compound; symmetry; system; method; remark; result; measured
AuZr2Sc; P4mm, No. 99; -; r²SCAN; -; "width of hyperbolic range 0.00 eV; mean interband ε2 from 800 to 2500 nm 45"; -
Sr3BaS4; P4/mmm; -; HSE06; -; computed band gap 3.3 eV; -
RuAcAsH; P4/nmm, No. 129; -; r²SCAN; -; volume 19 Å³ per atom; -
jeppeite (Ti6K2O13); -; -; r²SCAN; -; computed band gap 3.3 eV; band gap 3.5 eV (powder)
Ga3Pt4La2Ca; P-4m2, No. 115; -; r²SCAN; -; states at Fermi level with spin-orbit coupling 0.64 per eV per atom; -
Sc6BiSe5; C2/m, No. 12; -; r²SCAN; -; "mean Bader basin volume (Bi) 37.1 Å³; mean Bader basin volume (Sc) 11.8 Å³; mean Bader basin volume (Se) 29.9 Å³"; -
Sr3Sm2PuN6; C2/m; -; r²SCAN shifted to the HSE06 gap; -; "refractive index at long wavelengths 2.73; electronic permittivity 7.45; refractive index at 589 nm 2.76; birefringence at long wavelengths 0.207; birefringence at 589 nm 0.536; onset of direct absorption at 1 per μm 1.67 eV"; -
Pd5Fe3; Cmmm, No. 65; -; phonons alone in PBEsol, with the spins held in order, at 300 K; -; "phonon-limited mean free path of electrons at 300 K 68.2 nm; phonon-limited resistivity at 300 K 2.73 μΩ cm"; -
CaSrSi; Pnma, No. 62; at 300 kelvin; r²SCAN; -; "cubic forces at classical thermal displacements percent of harmonic 18; four phonon percent of heat carrying phonons scattering 8; tunnelling percent of conductivity 6"; -
trigonal Te(10-10)/monoclinic InTaO4(110); -; -; r²SCAN+rVV10 with HSE06 band edges; -; "valence offset (film less substrate) 2.93 eV; conduction offset (film less substrate) -2.02 eV"; -
ZrF4; P2_1/c, No. 14; (001)-oriented surface, 3.8 Å thick film; sX-LDA; -; computed smallest direct gap 7.136 eV; -
Cu3As0.625Sb0.375Se4; I-42m, No. 121; substitutionally disordered alloy; r²SCAN; -; "mixing energy 1.4 meV/atom; interaction parameter 0.048 eV per shared site; density 5.69 g/cm³; volume above Vegard's law 0.0 %"; -
stannite GaZn2CuSe4; I-42m, No. 121; vacancy on the Zn sublattice; r²SCAN with HSE06 band edges; further charges may be stable; "unpaired electrons (charge -1) 1; unpaired electrons (charge -2) 0.00"; -
a-FeSiB (atomic ratio Fe:Si:B = 79:10:11); -; -; r²SCAN; "a learned potential made the glass; this method failed its lab check"; vibrational thermal conductivity at 300 K 0.94 W/(m K); -
Y8Ge5Bi; I-4, No. 82; -; r²SCAN; -; "magnetisation 0.026 T; spin polarisation at Fermi level 46 %"; -
AlPt2Mg3La2; Cm, No. 8; -; r²SCAN; -; "permittivity at 633 nm (ε1) -1.9; permittivity at 633 nm (ε2) 21"; -
AlI3; P21/c; -; HSE06; -; volume 52 Å³ per atom; volume 41.17 Å³/atom (diffraction)
AuPtCa4; P4/mmm, No. 123; -; r²SCAN; -; states at Fermi level with spin-orbit coupling 0.43 per eV per atom; -
N2SI2; P2_1/c, No. 14; 2D sheet, 1 layer thick; r²SCAN+D3(BJ); -; cleavage energy 0.2 J/m²; -
NaBr·2H2O; P21/c; electrons; r²SCAN + SOC; -; "Seebeck coefficient at 900 K (doping 1e+18 per cm³) -530 μV/K; Seebeck coefficient at 900 K (doping 1e+19 per cm³) -333 μV/K; Seebeck coefficient at 900 K (doping 1e+20 per cm³) -154 μV/K"; -
Rh3Ru; Pm-3m, No. 221; -; r²SCAN; -; "field gradient Vzz (Ru) 0.00 ×10²¹ V/m²; field gradient Vzz (Rh) -0.25 ×10²¹ V/m²; field gradient's asymmetry (Rh) 0.00"; -
Cr3AmB4O12; C2, No. 5; -; HSE06; -; "sizes of the largest moments within atomic spheres (Am) 5.49 μB; sizes of the largest moments within atomic spheres (Cr) 2.45 μB"; -
Ti3Ca2O8; C2/m, No. 12; (100)-oriented surface, atoms: as cut, against: water; r²SCAN+rVV10; -; "surface semilocal ionisation energy 2.07 eV; surface semilocal electron affinity -1.17 eV"; -
Cs2AgNbS4; Fddd; -; r²SCAN+rVV10 and r²SCAN; -; "electron Frohlich coupling 7.67; hole Frohlich coupling 4.84; hole polaron binding 84 meV; mean longitudinal polar phonon 16 meV"; -
BaAgScSe3; P21/m; Ba on Ag's site, in the growth that favours it most; r²SCAN+rVV10 with HSE06 band edges; -; "formation energy with Fermi level at valence band top (charge +1) 2.65 eV; formation energy with Fermi level at valence band top (charge 0) 4.04 eV"; -
K2YNpSe4; P2/m; 237Np Mössbauer spectrum; r²SCAN+rVV10; -; isomer shift against NpAl2 (Np) 23 mm/s; -
CaGa; Cmcm; -; r²SCAN with the coupling to phonons; -; Sommerfeld coefficient γ in r2SCAN, with any correction for spin-orbit coupling 3.41 mJ/(mol K²); -
TaNi4Pt; F-43m; -; r²SCAN; -; "interband ε2 (0.5 eV) 72; interband ε2 (0.75 eV) 100; interband ε2 (1 eV) 71; interband ε2 (1.25 eV) 47; interband ε2 (1.5 eV) 36; interband ε2 (2 eV) 25"; -
TiSrO3; Imma, No. 74; interstitial Ti; r²SCAN with HSE06 band edges; "further charges may be stable; By its imaginary polar vibration the perfect crystal would distort at 0 K, and these numbers are for the undistorted form"; transition level above valence band (+4/+3) 2.64 eV; -
TiCoTeO6; P-31c, No. 163; -; r²SCAN+U; -; "mean Bader basin volume (Co) 9.8 Å³; mean Bader basin volume (Ti) 6.8 Å³; mean Bader basin volume (Te) 8.4 Å³; mean Bader basin volume (O) 12.5 Å³"; -
Al4Rh2Ru4NbTi; C2/m, No. 12; -; PBEsol; -; "density of states within about 0.4 eV of the Fermi level 0.306 states/eV per atom; shear modulus (Hill average) 115.4 GPa; Young's modulus (Hill average) 296.0 GPa; highest zone-centre vibration of the computed cell 349.9 cm⁻¹; energy of mixing from TiRu2RhAl2 and NbRu2RhAl2 in the Cmmm structure -8.903 meV/atom; Poisson's ratio (Hill average) 0.283"; -
Ca2Os2O7; Fd-3m; -; r²SCAN; -; "density 7.07 g/cm³; energy above competing phases 8 meV/atom; cohesive energy 5.67 eV/atom"; -